Se₆₄Sb₁₄Te₁₃S₉ glass; r²SCAN+rVV10 (remark: a learned potential made the glass); density: 4.64 g/cm³
PbSnTe₂ (P4/mmm, tetragonal); DFT (PBEsol); energy relative to the Pmm2 order: 1.805 meV/atom
Mg2PtAl3 (P63/mmc); r2SCAN meta-GGA; mean interband ε2 from 800 to 2500 nm: 36
Na₃NbSe₂Te₂ (Fmm2, orthorhombic); optB88-vdW (remark: doubtful: it includes the strain energy of another functional's geometry); energy of formation: -0.85 eV per atom
InTaO₄ (I4₁md, tetragonal); r2SCAN meta-GGA; electron mass (in the ab plane): 1.1 m_e; electron mass (along c): 0.56 m_e
YSnTe (P4/nmm, tetragonal); r²SCAN+rVV10; absorption of a small sphere in water (400 to 700 nm): 17 μm²/μm³; absorption of a small sphere in water (700 to 1350 nm): 6.5 μm²/μm³
CaHAsO4 (P2/c); r2SCAN meta-GGA; hole mass (at 12° from [101]): 1.2 m_e; hole mass (at 5° from [10−1]): 7.0 m_e
Ba₂In₂SnBi₄ (C2/m, monoclinic); r²SCAN+rVV10; absorption of a small sphere in water (400 to 700 nm): 13 μm²/μm³; absorption of a small sphere in water (700 to 1350 nm): 4.7 μm²/μm³
AgCuHgSiSe₄ (I4̄, tetragonal), Li incorporated on the Hg sublattice (Li_{Hg}), under the most favorable growth conditions for the defect; r²SCAN with HSE06 band edges; formation energy with Fermi level in mid gap: 0.29 eV
PbO (Pmn2₁, orthorhombic); rev-vdW-DF2; volume: 19.1 Å³ per atom [experiment: PbO (P4/nmm): volume = 19.83 Å³/atom (295 K, diffraction)]
Sr3OsO6 (P-1), (010) surface, ending in Sr over O and, on the other side, ending in O over Sr; r2SCAN meta-GGA; mean surface energy: 1.01 J/m²; mean tensile surface stress averaged over directions: 1.4 N/m
Y3AlN (Pm-3m), (110) surface; r²SCAN+rVV10; work function: 2.74 eV